Calculated properties

| crystal | space group | system | method | result | experimental value |
|---|---|---|---|---|---|
| rhombohedral B₂AsSb | R3m, #160 | uniaxial [0001] strain of -0.75% | HSE06@PBE | calculated smallest direct gap 2.123 eV | - |
| zincblende ScP | - | - | r2SCANh | energy of formation -1.19 eV/atom | ScP (Fm-3m): formation enthalpy -343 kJ/mol (298 K, Knudsen effusion at 1767-2209 K) |
| wurtzite GaN | P63mc | -1.5% biaxial strain in the (0001) plane | PET-MAD-S 1.6 (machine-learned potential) | energy relative to the unstrained cell 7.036 meV/atom; mean in-plane stress, positive in tension -6.754 GPa | - |
| RbTa(BO3)2 | R-3 | - | HSE06 | calculated band gap 4.58 eV | - |
| tetragonal Mn₃Co₃GaGe | P4mm, #99 | uniaxial [001] strain of -1% | PBEsol | lattice constant a 3.828 Å; lattice constant c 6.221 Å; density 8.818 g/cm³; mean distance to the nearest neighbour 2.428 Å; shortest distance from Co to its first shell of neighbours 2.415 Å; longest distance from Co to its first shell of neighbours 2.709 Å | - |
| cubic RuWMo₂ | Fm3̄m, #225 | - | PBEsol | volume 15.0 Å³/atom | - |
| CdZn2S3 | P3m1 | - | r2SCAN+D3(BJ) | energy of formation -0.95 eV/atom | - |
| rhombohedral Ba₃Bi₄Te₆F₆ | R3̄m, #166 | - | HSE06 | calculated least direct gap 1.12 eV | - |
| orthorhombic TaNb | Cmmm, #65 | - | r²SCAN | energy of formation 0.00 eV/atom | - |
| WMnB | Pnma | (100) surface | r²SCAN | surface energy 3.35 J/m2 | - |
| orthorhombic Mn₂CoGe₂ | Pmma, #51 | double counting: fixed, kelvin: 600 | PBEsol+DMFT at 600 K with a fixed double counting | magnetic ions' share of the states at the poorer edge of the gap by DMFT, taken as 0 if there is no gap or a wide band sets it 0.0 % | - |
| cubic TiNiSi | F4̄3m, #216 | - | LDA | lowest optical phonon at the zone centre (negative if imaginary) 311.1 cm⁻¹ | - |
| tetragonal CaPdGe₃ | I4mm, #107 | - | PBEsol | density 6.21 g/cm³; states at Fermi level 0.34 per eV per atom | - |
| 3R-Lu₂CCl₂ | - | - | derived from G0W0 from r2SCAN | calculated mismatch between the G0W0 gap and 2.3 eV 0.35 eV | - |
| rhombohedral K₃AcI₆ | R3̄, #148 | - | r2SCAN+rVV10 | density 3.64 g/cm³; energy above competing phases 62 meV/atom; cohesive energy 3.22 eV/atom | - |
| Yb2TlPb2 | Cmmm | - | r²SCAN | density 11.40 g/cm³; energy above competing phases 2 meV/atom; cohesive energy 2.87 eV/atom; states at Fermi level 0.64 per eV per atom | - |